Calculated properties

* C₄H₉O₃ReS (P2₁2₁2₁): r2SCAN+rVV10 electron effective mass m* 16.00 m0
* chalcopyrite CdGeP₂, ε_biax = -1% in the (110) plane: PBEsol average volume per atom 22 A^3/atom; vs observed: unstrained CdGeP2 (I-42d): volume 22.15 Å³/atom (diffraction)
* VNbO4 (Cmm2): r2SCAN (remark: doubtful: the run may have ended in a false, metastable or unconverged electronic or spin state) calculated band gap 0.0 eV
* WFe₃Al₂ (P4/mmm): r2SCAN+SOC anisotropy constant K 2.33 MJ/m³, MCA energy 0.37 meV per magnetic atom
* KCuO₂ (110) surface (Cmcm), K termination above 2 O, from the bulk band edges: r2SCAN surface ionization energy 3.9 eV
* V₅CuC₂ (Immm): r2SCAN average volume per atom 11 A^3/atom
* CsNH₂SO₃ (Pnma): r2SCAN electron effective mass m* 0.53 m0
* elpasolite K₂LiAlF₆, hole transport: HSE06+SOC Seebeck coefficient (1e+18 cm⁻³ doping, 300 K) 813 μV K⁻¹, Seebeck coefficient (1e+19 cm⁻³ doping, 300 K) 614 μV K⁻¹, Seebeck coefficient (1e+20 cm⁻³ doping, 300 K) 416 μV K⁻¹, Seebeck coefficient (1e+21 cm⁻³ doping, 300 K) 221 μV K⁻¹
* La₂Zn₂SbAsO₂ (100) surface (P4mm), LaZnSbO termination above LaZnAsO, from the bulk band edges: r2SCAN surface ionization energy 3.7 eV
* SrCo₂Ga (R3̄m): r2SCAN unscreened free-electron (Drude) plasma energy 4.43 eV, lowest unscreened intraband plasma energy over electric-field directions 0.73 eV, energy of the lowest-lying plasmon 5.81 eV, −ε′/ε″ (633 nm) 0.14, solar absorptance αs (opaque) 45 %, light transmittance τv of a 10 nm layer 37 %
* LiBiTe₂ (Fdd2): r2SCAN+rVV10 mass density 6.53 g cm⁻³, energy relative to the most stable decomposition products 43 meV atom⁻¹, E_coh 2.86 eV per atom
* stannite-type Cu₂HgGeS₄, cobalt at the mercury position, site fraction 1/4: HSE06 calculated maximum bandgap in the neighbourhood of the Fermi energy 1.386 eV, calculated gap between the highest occupied and lowest unoccupied levels 1.386 eV, net μ_spin per cell 3 μ_B, largest atomic spin magnetic moment 2.608 μ_B; vs observed: undoped Cu2HgGeS4 (high-temperature orthorhombic, Pmn21): band gap 1.6 eV